Ag
First ionization potential: 731 kJ/mol

V
First ionization potential: 651 kJ/mol

Po
First ionization potential: 812 kJ/mol

Sc
First ionization potential: 633 kJ/mol

In
First ionization potential: 558 kJ/mol

Tm
First ionization potential: 597 kJ/mol

Kr
First ionization potential: 1351 kJ/mol

Bk
First ionization potential: 598 kJ/mol

F
First ionization potential: 1681 kJ/mol

Nd
First ionization potential: 533 kJ/mol